By experiment, one obtains for HgTe (zinc-blende, F-43m, Z = 4) a cell volume of 269.7 Å³.

By experiment, one obtains for Tb2Ni2In (Cmmm, 10 atoms per cell, polycrystal, 60 K, neutron powder diffraction) a cell volume of 204.2 Å³.

Measurements on IrS2 (Pnma, Z = 8, diffraction) yield a cell volume of 397.1 Å³.

Measurements on ZnCr2Se4 (spinel, Fd-3m, 56 atoms per cell) yield a cell volume of 1138 Å³.

Measurements on La3MnGaSe7 (P63, Z = 2, 293 K, diffraction) yield a cell volume of 616.3 Å³.

By experiment, one obtains for CdS (zincblende, F-43m, Z = 4) a cell volume of 198.5 Å³.

Measurements on LaB3C15N9F15 (P63/m, 86 atoms per cell, 100 K, diffraction) yield a cell volume of 1254 Å³.

Measurements on La7Rh3 (D10_2 type, P63mc, 20 atoms per cell, X-ray diffraction) yield a cell volume of 573.5 Å³.

By experiment, one obtains for Al2NiO4 (cubic, Fd-3m, 56 atoms per cell) a cell volume of 524.8 Å³.

Measurements on Fe2SiO4 (spinel, Fd-3m, 56 atoms per cell, single crystal, 464 K, X-ray diffraction) yield a cell volume of 561.7 Å³.

By experiment, one obtains for Tl2Ba2CuO6 (tetragonal, I4/mmm, 22 atoms per cell) a cell volume of 345.4 Å³.

By experiment, one obtains for DyCuS2 (Pnma, Z = 4, diffraction) a cell volume of 335.2 Å³.

Measurements on SmCuTeS (Pbca, 32 atoms per cell, 153 K, X-ray diffraction) yield a cell volume of 715.4 Å³.

Measurements on Tb2TeO2 (I4/mmm, Z = 2, diffraction) yield a cell volume of 193.2 Å³.

By experiment, one obtains for NaCl (Fm-3m, 8 atoms per cell, single crystal, equal to 2d of 200 planes) a cell volume of 179.3 Å³.

Measurements on MgB2 (P6/mmm, 3 atoms per cell, polycrystal, from 98% crystalline boron) yield a cell volume of 28.97 Å³.